Q: What does r²SCAN give for orthorhombic barium silicide [Pnma, No. 62] (ε_[010] = -2%, uniaxial) (remark: without LO-TO splitting)?
A: The highest optical phonon frequency at Γ is 507 1/cm.
As measured, BaSi2 (orthorhombic, Pnma) has a highest zone-centre phonon of 486 cm⁻¹ (film, Raman microscopy).

Task: estimate the vdW-DF-C09 result for AgIn3As2S2 [P-4m2] (remark: without LO-TO splitting).
Answer: highest optical phonon frequency at Γ 283 1/cm

Q: What does PET-OMAD-S (machine-learned potential) give for BaBi [P-6m2] (remark: without LO-TO splitting)?
A: The highest optical phonon frequency at Γ is 97 1/cm.

Q: What does PET-OMat-S (machine-learned potential) give for NiLaSc2 [P4mm, No. 99] (remark: without LO-TO splitting)?
A: The highest optical phonon frequency at Γ is 195 1/cm.

Task: estimate the PET-OMAD-S (machine-learned potential) result for TaV2TiSi4 [Pmm2, No. 25] (remark: doubtful: it relaxed to a cell whose proportions differ from the given one's by over 8%; without LO-TO splitting).
Answer: highest optical phonon frequency at Γ 436 1/cm

Task: estimate the r²SCAN+U result for trinickel diborate kotoite (remark: without LO-TO splitting).
Answer: highest optical phonon frequency at Γ 1277 1/cm

Q: What does r²SCAN give for InCuCoTi [F-43m, No. 216] (remark: without LO-TO splitting)?
A: The highest optical phonon frequency at Γ is 233 1/cm.

Task: estimate the r²SCAN result for Sn9Si [R3m, No. 160] (remark: without LO-TO splitting).
Answer: highest optical phonon frequency at Γ 324 1/cm

Task: estimate the MACE-MPA-0 (machine-learned potential) result for Au2CuY [I4/mmm, No. 139] (remark: without LO-TO splitting).
Answer: highest optical phonon frequency at Γ 157 1/cm

Task: estimate the r²SCAN result for Al3Ir2 [I4/mmm, No. 139] (remark: without LO-TO splitting).
Answer: highest optical phonon frequency at Γ 419 1/cm

Task: estimate the PET-OMat-S (machine-learned potential) result for Co8Al3C [P422] (on the lattice of W8Al3C) (remark: without LO-TO splitting).
Answer: highest optical phonon frequency at Γ 531 1/cm

Task: estimate the MACE-MPA-0 (machine-learned potential) result for Mg6Se5S [P-62m, No. 189] (remark: without LO-TO splitting).
Answer: highest optical phonon frequency at Γ 337 1/cm